Simulation summary

Crystal  Symmetry  System  Theory  Remark  Result  observed
zinc-blende AlN  -  (001) plane strained biaxially by +1%  GW (G0W0@PBE)  -  calculated direct gap E_g,dir 5.499 eV  AlN (F-43m): smallest direct gap = 5.93 eV (film, spectroscopic ellipsometry)
ScMgPd₂Al₄  Amm2  -  r2SCAN  -  average atomic basin volume of scandium from Bader analysis 11.8 Å³; average atomic basin volume of magnesium from Bader analysis 6.4 Å³; average atomic basin volume of palladium from Bader analysis 32.9 Å³; average atomic basin volume of aluminum from Bader analysis 13.4 Å³  -
MgPo  Fm3̄m  -  r2SCAN+rVV10  -  modulus of rigidity (G) 30 GPa; elastic modulus 73 GPa  -
CaScTe₂  R3̄m  -  r2SCAN  -  current spin polarization (I_maj − I_min)/(I_maj + I_min) 0.00 %; lowest plasma frequency ω_p along any direction 2.75 eV; ħω_p (largest principal component) 3.79 eV; ρλ product 20.2 10⁻¹⁶ Ω m²; ρλ figure of merit along the optimum axis 17.2 10⁻¹⁶ Ω m²; resistivity scaling figure of merit ρ_0 × λ (worst axis) 31.4 10⁻¹⁶ Ω m²  -
BaSb₂O₄  C2/m  300 K  r2SCAN+rVV10  -  median v_g (heat carriers, lowest-κ direction) 1.3 km/s; median lifetime of heat-carrying phonons along the direction of lowest thermal conductivity 20 ps  -
Mn2Co4Zn2C  I4/mmm  -  r2SCAN  -  magnetic polarization J 1.28 T; spin polarization P at the Fermi energy -41 %  -
Ba3Sr3In2Ga  P-62m  -  r2SCAN  -  modulus of the strontium nuclear quadrupole coupling e²Qq/h 38.5 MHz; highest pure quadrupole resonance frequency of strontium 6.42 MHz; V_zz(In) 9.48 ×10²¹ V/m²; η of the EFG at In 0.00; modulus of the indium nuclear quadrupole coupling e²Qq/h 177 MHz; highest pure quadrupole resonance frequency of indium 29.5 MHz  -
Ba2PbNpO6  C2/m  -  r2SCAN  -  volume per atom 17 Å^3/atom  -
ThCoGa₄  Cmcm  -  r2SCAN  -  hyperbolic bandwidth 0.00 eV; avg. Im ε_inter for λ from 800 to 2500 nm 43  -
HfCo₂RuB  P4/mmm  -  r2SCAN  -  product of resistivity and electron mean free path along the least favourable axis 30.9 ×10⁻¹⁶ Ω m²  -
La₂MgSi₂  P4/mbm  -  r2SCAN  -  enthalpy of formation -0.7 eV per atom  -
Ba₂MgSn₇  P4̄m2  -  r2SCAN  -  shortest Sn–Sn bond length 2.99 Å; minimum Mg–Sn interatomic distance 3.01 Å; minimum Ba–Sn interatomic distance 3.92 Å  -
KSr2LaSe4  P2/m  -  r2SCAN+rVV10  -  distance to the convex hull 50 meV atom⁻¹; energy of cohesion 4.67 eV per atom; D_calc 4.54 g cm⁻³  -
BaMnO₂Cl  Cmcm  -  r2SCAN+U  -  enthalpy of formation -2.6 eV per atom  -
Y₂Sb₄O₈BrCl  I4/mmm  -  HSE06  -  electron effective mass 0.27 m0  -
RbAg₂F₅  C2/c  -  r2SCAN  -  mean net atomic charge of Rb from Bader analysis 0.93 e; mean net atomic charge of Ag from Bader analysis 1.22 e; mean net atomic charge of F from Bader analysis -0.67 e  -
Ca2SiSe4  Pnma  Al on Si's site  r2SCAN+rVV10 with HSE06 band edges  further charges may be stable  E(-1/0) - E_VBM 0.72 eV; E_CBM - E(-1/0) 2.73 eV  -
CuBiOTe  P4/nmm  uniaxial strain ∥ [100]: -0.75%  HSE06  -  volume per atom 19 Å^3/atom  -
Ti2FeNiPd2Al2  P-4m2  -  r2SCAN  -  Ti 3d partial density of states at the Fermi level per eV per Ti atom 0.86; Fe 3d partial density of states at the Fermi level per eV per Fe atom 0.48; Ni 3d partial density of states at the Fermi level per eV per Ni atom 0.61; Pd 4d partial density of states at the Fermi level per eV per Pd atom 0.29; Al 3p partial density of states at the Fermi level per eV per Al atom 0.29  -
Ti₂Rh₉Cu  P4/mmm  -  HSE06  -  calculated energy band gap 0.0 eV  -
KLaSiO₄  Pnma  -  r2SCAN+U, at the ground state's structure  -  estimated depth of the Ce³⁺ 5d level below the conduction band edge 0.88 eV  -
CaY₂Te₂Se₂  P2/m  600 K  r2SCAN+rVV10  -  heat-carrier mean free path (median) 13 nm; median group velocity of heat-carrying phonons 1.8 km/s; τ_median of heat-conducting phonons 7.3 ps  -
DyAlO₃  Pnma  mobile holes (h⁺)  HSE06  -  Seebeck coefficient (1e+18 cm⁻³ doping, 300 K) 667 uV/K; Seebeck coefficient (1e+19 cm⁻³ doping, 300 K) 470 uV/K; Seebeck coefficient (1e+20 cm⁻³ doping, 300 K) 281 uV/K; Seebeck coefficient (1e+21 cm⁻³ doping, 300 K) 139 uV/K  -
AgCuIn2Se4  I-4  -  r2SCAN+rVV10  -  volume per atom 26 Å^3/atom  -
fcc Al (100)/hexagonal Mo₂GaC (101̄0) interface  -  -  r2SCAN+rVV10  -  separation work 2.11 J/m^2; shortest film–substrate distance 2.07 Å; contact potential 0.144 eV  -
r-BN  R3m  at 4.5 GPa  rev-vdW-DF2  -  frequency of the lowest Γ-point optical mode (negative values denote imaginary frequencies) 716.9 cm^-1; lattice thermal conductivity in the c direction at 300 K 26.93 W/m-K  BN (hexagonal (α-BN), P63/mmc) at ambient pressure: thermal conductivity = 2.9 W/(m K) (along c)
SrPdSn  P6̄2m  -  r2SCAN  -  mean net atomic charge of Sr from Bader analysis 1.34 e; mean net atomic charge of Pd from Bader analysis -1.05 e; mean net atomic charge of Sn from Bader analysis -0.28 e  -
CaGdAl₃O₇  P2₁  -  r2SCAN shifted to the HSE06 gap  -  threshold energy for direct absorption of 1 per micrometer 6.19 eV; calculated absorption onset relative to the band gap 0.33 eV; threshold energy for direct absorption of 10 per micrometer 6.75 eV; direct contribution to the absorption coefficient at 589 nm 0.00 per μm; ideal solar conversion efficiency of a 0.5 micron thick PV cell without phonon-assisted absorption 0.0 %  -
ScPtCu₂  Pmmn  -  r2SCAN  -  product of resistivity and electron mean free path along the least favourable axis 16.9 ×10⁻¹⁶ Ω m²  -
URuAl  P6̄2m  -  r2SCAN  -  minimum Ru–Al interatomic distance 2.60 Å; minimum U–Ru interatomic distance 2.90 Å  -
Li₂(BF₄)F  I4₁/amd  -  r2SCAN  -  distance to the convex hull 29 meV atom⁻¹; energy of cohesion 4.86 eV per atom; D_calc 2.51 g cm⁻³  -
NaMnHfS₄  Cm  -  r2SCAN  -  modulus of the manganese nuclear quadrupole coupling e²Qq/h 16.9 MHz; highest pure quadrupole resonance frequency of manganese 5.00 MHz; V_zz(Hf) -13.3 ×10²¹ V/m²; η of the EFG at Hf 0.12; modulus of the hafnium nuclear quadrupole coupling e²Qq/h 1081 MHz; highest pure quadrupole resonance frequency of hafnium 231 MHz  -